Measured properties

Experiments find that Ag2SnHgSe4 (Pmn21, 16 atoms per cell, diffraction) has a unit-cell volume of 434.1 Å³. Experiments find that Fe3Sn (D0_19, P63/mmc, Z = 2, oxygen-stabilised phase) has a unit-cell volume of 111.7 Å³. Experiments find that CaMgSi2O6 (C2/c, Z = 4, diffraction) has a unit-cell volume of 438.6 Å³. Experiment gives PdTe (hexagonal NiAs-type, P63/mmc, Z = 2, 300 K, powder XRD) a unit-cell volume of 84.75 Å³. Experiment gives BaVSe3 (P63/mmc, 10 atoms per cell, diffraction) a unit-cell volume of 248.7 Å³. Experiments find that C10H10Cl4N2Ta (C2/m, Z = 2, 295 K, diffraction) has a unit-cell volume of 682.4 Å³. Experiments find that LiGaS2 (Pna21, 16 atoms per cell, diffraction) has a unit-cell volume of 320.1 Å³. Experiment gives RbPaF6 (Cmme, 32 atoms per cell, X-ray diffraction) a unit-cell volume of 567.2 Å³. Experiments find that LaZnPO (P4/nmm, Z = 2, powder) has a unit-cell volume of 145.4 Å³. Experiments find that Li3NbO4 (I-43m, Z = 8, 295 K, diffraction) has a unit-cell volume of 595.2 Å³. Experiments find that CdO (Fm-3m, 8 atoms per cell, diffraction) has a unit-cell volume of 103.6 Å³. Experiment gives Pd2MnSb (L2_1, Fm-3m, 16 atoms per cell) a unit-cell volume of 265.1 Å³.